Simulation summary

| Crystal | Space group | Method | Remark | Formation energy [eV per atom] | expt. |
|---|---|---|---|---|---|
| Br6Fe2Li | C2/c, #15 | r²SCAN+U+rVV10 | - | -0.88 | - |
| L10 AuCu | P4/mmm, #123 | HSE06 | doubtful: it includes the strain energy of another functional's geometry | -0.09 | formation enthalpy -18 kJ/mol, or -0.0932 eV per atom (at 320 K, by liquid tin solution calorimetry) |
| Br6K2Ra | P-1, #2 | r²SCAN+rVV10 | - | -1.69 | - |
| FeLiMo2O8 | P-1, #2 | r²SCAN+U | - | -1.97 | - |
| Hf5TiIn2 | I4/mmm | r2SCAN | - | -0.14 | - |
| ScAlN2 | P4mm | SCAN | doubtful: it includes the strain energy of another functional's geometry | -1.73 | - |
| Hf2InZn | I4/mmm, #139 | r2SCAN | - | -0.20 | - |
| Ga2GeIr2 | P-3m1, #164 | r2SCAN | - | -0.35 | - |
| O4PTa | Cm, #8 | vdW-DF-cx | doubtful: it includes the strain energy of another functional's geometry | -2.19 | - |
| BaBi2CsO6 | Fm-3m, #225 | r²SCAN+rVV10 | - | -1.68 | - |
| Tl3LuCd4Zn6Mn2Sc2S18 | R-3m | r2SCAN | - | -1.15 | - |
| Ca3SF3 | R-3 | r2SCAN | - | -3.36 | - |
| FeH2C8O8F12 | P-1, #2 | r²SCAN+U+rVV10 | - | -1.51 | - |
| AlNi7 | Fm-3m, #225 | r2SCAN | - | -0.19 | - |
| MnNaP | P4/nmm, #129 | r2SCAN | - | -0.71 | - |
| As4BeMgSi2 | I-4, #82 | PBEsol | - | -0.20 | - |